With r²SCAN + SOC, we obtain for hole-type charge carriers in ordered Ga₀.₂₅Al₀.₇₅N (space group Pm) a S (300 K, doping 1e+18 cm⁻³) of 642 uV/K, a S (300 K, doping 1e+19 cm⁻³) of 445 uV/K, a S (300 K, doping 1e+20 cm⁻³) of 253 uV/K and a S (300 K, doping 1e+21 cm⁻³) of 105 uV/K.

Calculations on the LaAg₂Al₂(100) surface (space group I4/mmm) (4.5 Å film) with HSE12s (remark: doubtful: it includes the strain energy of another functional's geometry) yield a surface energy per unit area of 1.16 J/m^2.

Calculations on Ca₂CuWO₆ (space group P2₁/c) with r2SCAN meta-GGA (remark: elastically unstable) yield a mass per unit volume of 6.07 g/cm3.

With r2SCAN meta-GGA, we obtain for ZnAlCrS₄ (space group Imma) a shear modulus G of 50 GPa and an E of 127 GPa.

Calculations on C₈H₆F₃NO (space group P1̄) with HSE06 hybrid DFT yield a calculated energy gap of 4.46 eV.

With r²SCAN+U, we obtain for Sr₂CrSbO₆ (space group C2/m) a formation energy per atom of -2.62 eV/atom.

With r²SCAN+rVV10, we obtain for LiAgPdBr₆ (space group P3̄1c) a main component Vzz of the EFG tensor at Li of 0.01 ×10²¹ V/m², a η of the EFG at Li of 0.00, a Li quadrupolar coupling magnitude of 0.0099 MHz, a maximum lithium nuclear quadrupole resonance (NQR) frequency of 0.005 MHz, a main component Vzz of the EFG tensor at Ag of -2.02 ×10²¹ V/m² and a η of the EFG at Ag of 0.00.

With r2SCAN meta-GGA, we obtain for Sc₆Ni₅Ru (space group Cmmm) a real part of the dielectric constant at a wavelength of 633 nm of -1.2 and an ε″(633 nm) of 7.6.

With LAK, we obtain for KScSe₂ (space group P4/mbm) a cell volume per atom of 29.4 Å³/atom.

Calculations on ZnGe₂MoO₈ (space group P2) with r2SCAN meta-GGA yield a shear modulus G of 75 GPa and an E of 198 GPa.

With r2SCAN meta-GGA, we obtain for CaHfZn (space group P4/nmm) a reflectivity (450 nm) of 51 %, a reflectivity (550 nm) of 51 %, a reflectivity (633 nm) of 57 % and a reflectivity (650 nm) of 59 %.

With TM, we obtain for Zr₂Si (space group P4/nmm) a cell volume per atom of 19.3 Å³/atom. In the lab, Zr2Si (I4/mcm) shows a volume of 19.39 Å³/atom (diffraction).